| formula | space group | case | observed | functional | remark | result |
|---|---|---|---|---|---|---|
| Sr3AsClBr2 | P4/mmm, no. 123 | under biaxial strain of -0.5% in the (001) plane | - | LC-ωPBE | - | computed direct gap Eg,dir 7.086 eV |
| Cu2CoAl3 | P4/mmm, no. 123 | - | - | PET-OMat-S (machine-learned potential) | - | shear modulus (VRH average) 50.93 GPa; VRH Young's modulus 135.5 GPa; c11 157.3 GPa; c12 129.7 GPa; c13 114.3 GPa; c33 169.6 GPa |
| CoPt3 | Pmmm, no. 47 | - | CoPt3 (L1_2 ordered, Pm-3m): ordered moment = 1.64 μB (for Co, bulk, chemically ordered, polarized neutron scattering) | OFR2 | - | average DOS within approximately ±0.4 eV of the Fermi level 1.187 states/eV per atom; spin polarisation in the vicinity of the Fermi level -21.19 %; largest on-site spin moment 2.040 Bohr magnetons |
| Ta3S5 | P1, no. 1 | electrons in the conduction band | - | r²SCAN + spin-orbit coupling | The undoped crystal's own electrons and holes change the coefficient by 10 μV/K or more up to 10²⁰ per cm³ at 300 K, up to 10²¹ at 600 K and up to 10²¹ at 900 K, and the second set's often at heavier doping and lower temperature too. Those values, of which some even have their sign reversed, hang on the overlap, and on giving electrons and holes the same relaxation time. r2SCAN can close a real gap. HSE06 gives these bands no gap | thermopower S with 1e+18 carriers/cm³ at 900 K 47 uV/K; thermopower S with 1e+19 carriers/cm³ at 900 K 45 uV/K; thermopower S with 1e+20 carriers/cm³ at 900 K 28 uV/K; thermopower S with 1e+21 carriers/cm³ at 900 K -50 uV/K |
| CoInNi4 | Pm, no. 6 | - | - | PBEsol | - | volume 12 Å³ per atom |
| ZrPdGa | P-6m2 | - | - | PBEsol | - | Fermi-surface average of vF 4.704 10⁵ m/s; shear modulus (VRH average) 57.30 GPa; VRH Young's modulus 151.6 GPa; c11 270.4 GPa; c12 122.0 GPa; c13 98.99 GPa |
| KAgUSe3 | Cmcm, no. 63 | - | - | r²SCAN+rVV10 shifted to the HSE06 gap | - | long-wavelength index of refraction 2.43; high-frequency dielectric constant 5.91; real refractive index (589 nm) 2.68; double refraction at long wavelengths 0.269; birefringence at a wavelength of 589 nm 0.455; photon energy at which the direct absorption coefficient reaches 1 μm⁻¹ 2.22 eV |
| AgInTe2 | I-42d | F on Te's site | - | HSE06 | - | (+/-) transition level above the valence band 0.85 eV; (+/-) transition level below the conduction band 0.14 eV |
| PdAl2 | Pnma, no. 62 | - | - | r2SCAN | - | average Bader volume of Pd 27.6 Å³; average Bader volume of Al 8.6 Å³ |
| CaF2-type NiSi2(111) on top of cuprite Cu2O(111) | - | - | - | r²SCAN+rVV10 | this method failed a lab check: work of separation | work of separation W_sep 2.15 J m-2 |
| HgSnS | P3m1, no. 156 | - | - | HSE06 + spin-orbit coupling | - | intrinsic a-axis conductivity normalised by the relaxation time τ at 300 K 2.5e-05 ×10¹⁸ per Ω m s; intrinsic a-axis conductivity normalised by the relaxation time τ at 600 K 0.025 ×10¹⁸ per Ω m s; intrinsic a-axis conductivity normalised by the relaxation time τ at 900 K 0.31 ×10¹⁸ per Ω m s; σc/τ (undoped, 300 K) 6.7e-05 ×10¹⁸ per Ω m s; σc/τ (undoped, 600 K) 0.062 ×10¹⁸ per Ω m s; σc/τ (undoped, 900 K) 0.75 ×10¹⁸ per Ω m s |
| Y2Ir3Al | R-3m, no. 166 | - | - | r2SCAN | - | Vzz at the Y nucleus 2.63 ×10²¹ V/m²; EFG asymmetry (Y) 0.00; Vzz at the Al nucleus -2.77 ×10²¹ V/m²; EFG asymmetry (Al) 0.00; magnitude of the Al quadrupole coupling constant 9.80 MHz; highest nuclear quadrupole resonance frequency of aluminum 2.94 MHz |
| ordered In0.5Ga2.5As2 | R3m, no. 160 | electrons in the conduction band | - | HSE06 + spin-orbit coupling | - | thermopower S with 1e+18 carriers/cm³ at 900 K -1 uV/K; thermopower S with 1e+19 carriers/cm³ at 900 K -1 uV/K; thermopower S with 1e+20 carriers/cm³ at 900 K -2 uV/K; thermopower S with 1e+21 carriers/cm³ at 900 K -5 uV/K |
| HfZr2C2 | Fddd, no. 70 | - | - | r2SCAN | - | computed Eg 0.0 eV |
| SrMgCu2Zn | Imm2 | - | - | r2SCAN | - | N_4d(EF) of Sr in states/(eV·Sr atom) 0.79; N_3d(EF) of Cu in states/(eV·Cu atom) 0.070; N_3d(EF) of Zn in states/(eV·Zn atom) 0.006 |
| TaP | I41md | - | a = 3.32, c = 11.34 Å (body-centred tetragonal, non-centrosymmetric, single crystal, 300 K, x-ray diffraction), density = 11.1 g/cm³ | r2SCAN | - | lattice parameter a 3.321 Å; lattice parameter c 11.42 Å; calculated density 11.18 g/cm3; average nearest-neighbor distance 2.526 Å; shortest Ta nearest-neighbour distance 2.526 Å; longest Ta–neighbour distance in the first coordination sphere 2.534 Å |